Simulation summary

formula & symmetry & system & method & remark & result & expt. \\
\hline
Ba2SiSe4 & P21/m & - & r2SCAN+rVV10 & - & mean onsite force constant of the barium atoms 59 N/m; mean onsite force constant of the silicon atoms 254 N/m; mean onsite force constant of the selenium atoms 106 N/m & - \\
GaAgCa2F8 & Cmmm & - & r2SCAN & - & occupation n_2p per F atom 5.7; VBM-referenced center of mass of the occupied F 2p partial DOS -4.40 eV & - \\
Ga3ZnON3 & P1 & C at the O position (C(O)), Wyck. 1a, frac. coords. 0.16 0.83 0.45 & r2SCAN with HSE06 band edges & further charges may be stable & charge-state transition level (−/2−) referenced to the VBM 2.06 eV; charge-state transition level (−/2−) under the CBM 0.55 eV & - \\
TiCu2 & P6/mmm & - & BEEF-vdW & - & ΔE_f -0.08 eV atom⁻¹ & - \\
aluminum selenide & Cc & - & r2SCAN+rVV10 shifted to the HSE06 gap & - & direct absorption onset at α = 1 μm⁻¹ 3.36 eV; theoretical absorption onset energy minus bandgap 0.39 eV; direct absorption onset at α = 10 μm⁻¹ 3.92 eV; linear absorption coefficient (direct transitions, 589 nm) 0.00 per μm; ideal solar cell efficiency for a 0.5 μm thick absorber with direct absorption only 2.0 % & - \\
Mg4NiBi & C2/c & - & r2SCAN & - & hyperbolic window width 0.00 eV; interband ε_2 averaged over 800–2500 nm 31 & - \\
GaBe2CuTe4 & I-42m & - & r2SCAN+rVV10 & - & electron mass m* in the basal (ab) plane 0.41 m₀; effective electron mass in the c direction 0.30 m₀ & - \\
barium tetratitanate & Pmmn & - & BLYP & - & a-axis length 3.827 Å; lattice parameter b 14.847 Å; c 6.475 Å & a = 3.797, b = 14.532, c = 6.294 Å (X-ray powder diffraction, on the paper's own axes) \\